Simulation summary

Task: estimate the r2SCAN+rVV10 result for the strontium thorium iodide SrThI6 [P-31c].
Answer: formation energy from the elements -1.56 eV atom⁻¹

In experiments on LaWN3 (R3c), the band gap is 1.2 eV (powder).
Task: estimate the HSE06 result for the lanthanum tungsten nitride LaWN3 [C2/c].
Answer: computed energy gap 2.70 eV

Q: What does at 0 K, r2SCAN give for the cesium thallium fluoride CsTl3F4 [R3m]?
A: The largest linear electro-optic coefficient at constant strain is 0.89 pm/V, the maximum n³r (clamped) is 4.8 pm/V and the clamped n³r/ε in the optimal direction (ε parallel to the applied field) is 0.65 pm/V.

Q: What does r²SCAN give for the bismuth copper iron oxide Bi2CuFeO6 [R3]?
A: The largest atomic magnetic moment is 3.51 μ_B, the saturation magnetization is 0.29 T and the energy of the lowest non-ferromagnetic order relative to the ferromagnetic state is 116 meV per magnetic atom.

Q: What does PBE+D3(BJ) give for Zn2TeS [P-4m2]?
A: The formation energy referenced to the F-43m phases of ZnTe and ZnS is 59.00 meV atom⁻¹.

When BaCd2P2 (P-3m1) is measured, the band gap is 1.46 eV (powder, photoluminescence).
Task: estimate the HSE06 result for the barium cadmium phosphide BaCd2P2 [P-3m1].
Answer: computed E_g (direct) 1.49 eV, D_calc 5.49 g/cm³ and decomposition energy ΔE_d (compound minus competing phases) -89 meV atom⁻¹

Task: estimate the r2SCAN+rVV10 result for the francium chloride FrCl3 [R-3m].
Answer: D_calc 4.27 g/cm³ and decomposition energy ΔE_d (compound minus competing phases) -24 meV atom⁻¹

Q: What does r²SCAN give for SrC2O2N2 [R3c]?
A: The formation energy from the elements is -1.37 eV atom⁻¹.

Task: estimate the r²SCAN result for Nb2MoRu [P4/mmm].
Answer: formation energy from the elements -0.27 eV atom⁻¹

Q: What does r2SCAN+rVV10 give for the cesium lithium palladium bromide CsLiPdBr6 [F-43m]?
A: The D_calc is 4.22 g/cm³, the atomization energy per atom is 2.65 eV atom⁻¹ and the N(E_F) is 0.10 per eV per atom.

Q: What does PET-OMAD-S (machine-learned potential) give for the titanium tungsten hafnium carbide TiWHfC [P-6m2]?
A: The formation energy from the elements is -0.32 eV atom⁻¹.

Task: estimate the r²SCAN result for the Y-Ir-Al compound YIrAl [Pnma].
Answer: D_calc 8.93 g/cm³, decomposition energy ΔE_d (compound minus competing phases) -22 meV atom⁻¹, atomization energy per atom 5.96 eV atom⁻¹ and N(E_F) 0.55 per eV per atom

Q: What does r²SCAN give for the magnesium phosphide MgP2 [Pna21]?
A: The D_calc is 2.07 g/cm³, the decomposition energy ΔE_d (compound minus competing phases) is 63 meV atom⁻¹ and the atomization energy per atom is 3.31 eV atom⁻¹.

Q: What does GGA-PBE give for L12 MgAg3 ((001) plane strained biaxially by -0.8%)?
A: The DOS near E_F (about ±0.2 eV) is 0.284 states/eV per atom, the avg. Fermi velocity v_F is 12.55 10⁵ m/s and the average in-plane normal stress (+ tensile, − compressive) is -0.559 GPa.

Task: estimate the r2SCAN+rVV10 result for the potassium magnesium chloride K2MgCl4 [I4/mmm].
Answer: D_calc 2.18 g/cm³, decomposition energy ΔE_d (compound minus competing phases) 14 meV atom⁻¹ and atomization energy per atom 3.55 eV atom⁻¹

Task: estimate the r²SCAN result for NaPS3 [R3c].
Answer: formation energy from the elements -0.63 eV atom⁻¹

Q: What does r2SCAN, from the optical spectrum give for the Sc-Ir-Au compound Sc2IrAu [Fm-3m]?
A: The Drude plasma energy ħω_p is 6.02 eV.

In experiments on SrSi2 (cubic, P4332), the density is 3.35 g/cm³.
Task: estimate the r²SCAN result for SrSi2 [Cmmm].
Answer: D_calc 3.45 g/cm³, decomposition energy ΔE_d (compound minus competing phases) 61 meV atom⁻¹, atomization energy per atom 4.07 eV atom⁻¹ and N(E_F) 0.42 per eV per atom

Task: estimate the r²SCAN result for the potassium silver tantalum selenide K2AgTaSe4 [Fddd].
Answer: D_calc 4.57 g/cm³ and atomization energy per atom 3.92 eV atom⁻¹

Q: What does r2SCAN+rVV10 give for the lutetium hafnium hydride LuHfH4 [P4/mmm]?
A: The formation energy from the elements is -0.69 eV atom⁻¹.

Task: estimate the r²SCAN result for LiSbS2 [C2/m].
Answer: formation energy from the elements -0.78 eV atom⁻¹

Task: estimate the VASP (HSE06, coarse mesh) result for GaIn3Sb4 strained by −0.8%.
Answer: log10 of the direct eeh Auger coefficient -26.37 cm⁶/s, common logarithm of the Auger coefficient for the direct ehh process -26.33 cm⁶/s and lowest X- or L-valley energy relative to the Γ conduction-band minimum 0.238 eV

Q: What does HSE06 give for Be(BF4)2 [I-42d]?
A: The computed energy gap is 10.68 eV.

Task: estimate the GGA-PBEsol result for Rb2PdSe2S4 [P42/m].
Answer: D_calc 3.92 g/cm³